Compound & Space group & System & Theory & γ [mJ/(mol K²)] & measured \\
\hline
rhodium germanide (RhGe2) & Fm-3m, cubic & - & PBEsol+DMFT & 2.973 & - \\
magnesium rhodium cobalt carbide (MgRhCo2C) & P4/mmm, tetragonal & +2.25% biaxial strain parallel to (001), zero out-of-plane strain & PBEsol+DMFT & 25.740 & - \\
Ni2Pd3Au intermetallic & Cmmm, orthorhombic & - & PBEsol+DMFT & 55.716 & - \\
Zr3TiC2Ge2 & P3m1 & - & PBEsol+DMFT & 7.568 & - \\
Rh2Zn & I4/mmm & (001) surface, 5.5 Å film & PBEsol+DMFT & 36.03 & - \\
YCr2O6 & P-31m & - & PBEsol+DMFT & 100.80 & - \\
delta-Ni2Al3 & - & - & PBEsol+DMFT & 3.490 & - \\
titanium gallium silicide (Ti2GaSi) & P63/mmc, hexagonal & - & PBEsol+DMFT & 6.316 & - \\
scandium cobalt silicide (Sc5Co4Si) & P4/mmm, tetragonal & - & PBEsol+DMFT & 25.37 & - \\
tantalum molybdenum nitride (TaMoN) & P4/nmm, tetragonal & under 3 GPa & PBEsol+DMFT & 1.776 & - \\
Co4Pt3Ni intermetallic & Immm, orthorhombic & - & PBEsol+DMFT & 137.52 & - \\
Mg2Co3Ga intermetallic & P63/mmc, hexagonal & - & PBEsol+DMFT & 64.50 & - \\
NbCo2Ga & I4/mmm & - & PBEsol+DMFT & 28.088 & - \\
Nb2Mo2CN2 & Imm2 & - & PBEsol+DMFT & 8.064 & - \\
VO2 & I41/amd & - & PBEsol+DMFT & 37.02 & - \\
magnesium rhodium platinum boride (MgRh2PtB) & P4/mmm, tetragonal & - & PBEsol+DMFT & 10.705 & - \\
titanium ruthenium molybdenum nitride (TiRu2MoN4) & P-3m1, trigonal & - & PBEsol+DMFT & 20.712 & - \\
palladium silicide (Pd2Si3) & P63/mmc, hexagonal & uniaxial strain ∥ [0001]: +2.4%, transverse dimensions constant & PBEsol+DMFT & 3.570 & - \\
niobium tungsten aluminum boride (Nb3WAl2B2) & P3m1, trigonal & - & PBEsol+DMFT & 6.912 & - \\
Y2TaCo2 intermetallic & Immm, orthorhombic & - & PBEsol+DMFT & 13.140 & - \\
tantalum niobium selenide (Ta2NbSe3) & R32, rhombohedral & - & PBEsol+DMFT & 11.616 & - \\
titanium niobium silicide (TiNbSi4) & C2/m, monoclinic & (110) face, t_film = 10.2 Å & PBEsol+DMFT & 7.482 & - \\
magnesium iron nickel carbide (MgFeNi2C) & P4/mmm, tetragonal & uniaxial strain ∥ [100]: -1.5%, transverse dimensions constant & PBEsol+DMFT & 6.810 & - \\
MnAl2 intermetallic & P4/mmm, tetragonal & - & PBEsol+DMFT & 21.534 & - \\
ruthenium bismuth oxide (Ru2BiO6) & P-31m, trigonal & - & PBEsol+DMFT & 63.909 & - \\
HfV2SSe5 & P3m1, trigonal & in the unit cell of HfZr2SSe5 & PBEsol+DMFT & 118.08 & - \\
molybdenum oxide (MoO2) & - & slab cut parallel to the (110) plane, thickness ~10 Å, Se replacing the outermost O atoms & PBEsol+DMFT & 4.311 & - \\
palladium iridium telluride (PdIrTe3) & Cmc21, orthorhombic & - & PBEsol+DMFT & 7.605 & - \\
1T-NiTe2 & - & - & PBEsol+DMFT & 4.314 & Sommerfeld coefficient 5.7 mJ/(mol K²) (at low temperatures, from the heat capacity, on a single crystal) \\
NiZrGeAs & P4/nmm, tetragonal & (100) face, t_film = 5.6 Å & PBEsol+DMFT & 10.120 & - \\
tantalum niobium boride (TaNb2B6) & R-3m, rhombohedral & - & PBEsol+DMFT & 7.767 & - \\
tantalum vanadium nitride (Ta3V2N5) & P-6m2, hexagonal & - & PBEsol+DMFT & 1.86 & - \\